Computed values

trigonal Se2S7 [P31], arsenic dopant on a selenium site
functional: r2SCAN+rVV10, against HSE06's band edges
defect's donor level, below the conduction-band bottom: 2.30 eV
defect's acceptor level, above the valence-band top: 1.83 eV
defect's deepest level, from the nearer band edge: 1.15 eV
peak energy of the acceptor's emission: 1.66 eV
defect's classical barrier to capture: 4.04 eV

tetragonal UK3F7 [I41/a]
functional: r2SCAN+U
mean Bader basin volume (K): 19.5 Å³
mean Bader basin volume (U): 16.5 Å³
mean Bader basin volume (F): 16.7 Å³

monoclinic Ba2SiS4 [P21/m], potassium dopant on a barium site
functional: the study of a defect (r2SCAN+rVV10, against HSE06's band edges, with one trapped carrier's self-interaction removed)
defect's formation energy in mid-gap, under the growth that favours it: -0.61 eV

δ-SnAu [P63/mmc], (0001) slab, terminated by Sn over Au
functional: r2SCAN meta-GGA
work function: 4.35 eV

monoclinic In2BNP2 [Cm], -1.5% uniaxial strain parallel to [001]
functional: r2SCAN meta-GGA
lowest optical phonon at the zone centre (negative if imaginary): 78.99 cm⁻¹

tetragonal RhTi2 [I4/mmm], neutral vacant rhodium site, Rh-rich conditions
functional: r2SCAN meta-GGA
unrelaxed formation energy: 3.15 eV
change of net moment: 0.0 μB

rhombohedral ZrLi6KO6 [R-3m]
functional: r2SCAN meta-GGA
nearest neighbours (Li–O): 1.94 Å
nearest neighbours (Zr–O): 2.11 Å
nearest neighbours (K–Li): 2.99 Å

cubic GaMn2W [Fm-3m], (110) slab, 8.3 Å thick
functional: PBEsol+DMFT
largest lasting moment of a d shell in the paramagnet: 1.853 μB
largest instantaneous moment of a d shell: 2.609 μB
mass enhancement of the quasiparticles: 2.961

Fe2InSi [P4/mmm]
functional: MACE-MPA-0 (machine-learned potential)
bulk modulus: 98 GPa

cubic Mg2BiO4 [Fd-3m]
functional: r2SCAN meta-GGA
plasma frequency: 0.40 eV
rms Fermi velocity: 1.42 ×10⁵ m/s
resistivity times mean free path: 512 ×10⁻¹⁶ Ω m²

rhombohedral Sr7HfB6O18 [R-3], vacant boron site, at the defect's most favorable μ limit
functional: r2SCAN with HSE06 band edges
remark: further charges may be stable
formation energy with Fermi level at valence band top (charge +2): 1.19 eV
formation energy with Fermi level at valence band top (charge +1): 1.80 eV
formation energy with Fermi level at valence band top (charge 0): 3.29 eV
formation energy with Fermi level at valence band top (charge -1): 5.66 eV
formation energy with Fermi level at valence band top (charge -2): 8.94 eV
formation energy with Fermi level at valence band top (charge -3): 12.02 eV

In12Te71S11Se6 glass
functional: r2SCAN+rVV10
remark: a learned potential made the glass; the alloy has partly unmixed; this method failed its lab check; its conductivities tend to be low
Allen-Feldman thermal conductivity at 300 K: 0.145 W/(m K)
thermal diffusivity at 300 K: 0.121 mm²/s

orthorhombic Cd2ZnSe3 [I212121]
functional: rSCAN
remark: doubtful: it includes the strain energy of another functional's geometry
energy of formation: -0.64 eV/atom

tetragonal IrZrMgCa6 [P4/nmm]
functional: r2SCAN meta-GGA
volume: 35.0 Å³/atom

hexagonal MoMgN2 [P-6m2]
functional: r2SCAN meta-GGA
volume: 9.8 Å³/atom
measured: MoMgN2 (P63/mmc): volume 9.68 Å³/atom (298 K, diffraction)

monoclinic VCoTlCl6 [C2]
functional: HSE06 hybrid DFT
sizes of the largest moments within atomic spheres (Co): 2.67 μB
sizes of the largest moments within atomic spheres (V): 1.75 μB

tetragonal SnTiMnO6 [P42nm], 119Sn Mössbauer spectrum
functional: r2SCAN meta-GGA
isomer shift against CaSnO3 or SnO2 (Sn): 0.09 mm/s
quadrupole splitting (Sn): 0.40 mm/s
field gradient Vzz (Sn): -4.48 ×10²¹ V/m²
field gradient's asymmetry (Sn): 0.74

orthorhombic CuYBaTe3 [Cmcm]
functional: r2SCAN meta-GGA
Frohlich mass (hole): 0.42 m_e
Frohlich mass (electron): 0.55 m_e

monoclinic Al2GaB2N5 [Cm], +3.6% shear, axes [001] and [010]
functional: PET-MAD-S 1.6 (machine-learned potential)
energy relative to the unstrained cell: 6.179 meV/atom
shear stress: 6.278 GPa

Cr3C(010)/InSe(0001) (P-6m2) interface
functional: r2SCAN+rVV10
remark: this method failed a lab check: work of separation
work of separation: 2.29 J/m²

NaTl3VCl6 [R-3m]
functional: r2SCAN+U+rVV10
quadrupole coupling size (Cl): 5.31 MHz
highest NQR line (Cl): 2.70 MHz

monoclinic Ni3NbP4O16 [Pm]
functional: r2SCAN+U
nearest neighbours (P–O): 1.46 Å
nearest neighbours (Nb–O): 1.89 Å
nearest neighbours (Ni–O): 1.93 Å

cubic W3Ti [Fm-3m]
functional: r2SCAN meta-GGA
net moment: 0.00 μB/atom

SrO2 [C2/c]
functional: r2SCAN meta-GGA
rms displacement at 298 K (Sr, a): 0.089 Å
rms displacement at 298 K (Sr, b): 0.089 Å
rms displacement at 298 K (Sr, c): 0.084 Å
rms displacement at 298 K (O, a): 0.093 Å
rms displacement at 298 K (O, b): 0.106 Å
rms displacement at 298 K (O, c): 0.101 Å

tetragonal Al3Ru2 [I4/mmm], +1.5% uniaxial strain parallel to [100]
functional: DFT (PBEsol)
remark: doubtful: the average over energy may be far from the value at the Fermi level itself, and can even change the other way
density of states within about 0.2 eV of the Fermi level: 0.262 states/eV per atom

monoclinic C12H8N2O6U [Cc]
functional: r2SCAN+rVV10
energy above hull: 213 meV/atom
cohesive energy: 5.60 eV/atom
density: 2.80 g/cm³
formation energy with spin-orbit coupling: -0.646 eV/atom

Zr2In [C2/m]
functional: r2SCAN meta-GGA
mean Bader basin volume (Zr): 20.2 Å³
mean Bader basin volume (In): 27.0 Å³

trigonal Ga8InMg3 [P3m1]
functional: r2SCAN meta-GGA
permittivity at 633 nm (ε1): -43
permittivity at 633 nm (ε2): 30

gamma-Ge3N4
functional: the learned potential PET-MAD, at its own relaxed structure and not DFT's
volume in a learned potential, at its own relaxed structure: 9.87 Å³ per atom
formation energy in a learned potential, at its own relaxed structures: -0.043 eV per atom
energy above rivals in a learned potential, at its own relaxed structures: 113 meV per atom
measured: Ge3N4 (phase not stated): formation enthalpy -15.1 kcal/mol, or -0.0935 eV/atom (298 K)

tetragonal Zn3Mg2SeS4 [I-4m2], vacant sulfur site, 4f position, fractional coordinates 0, 0.5, 0.05
functional: HSE06 hybrid DFT
remark: further charges may be stable
transition level above valence band (+2/0): 1.98 eV
transition level below conduction band (+2/0): 1.55 eV
transition level above valence band (0/-2): 3.24 eV
transition level below conduction band (0/-2): 0.29 eV

tetragonal Ga4P2AsSb [I-4]
functional: PET-OMAD-S (machine-learned potential)
elastic constant C44: 54.46 GPa
Poisson's ratio (Hill average): 0.242
Vickers hardness (empirical estimate): 6.203 GPa
longitudinal speed of sound in a polycrystal: 4.942 km/s
transverse speed of sound in a polycrystal: 2.881 km/s
elastic Debye temperature: 336.8 K

Si47C6N18H29 glass (mass density 2.487 g cm⁻³)
functional: r2SCAN+rVV10
remark: a learned potential made the glass
pressure: 7.6 GPa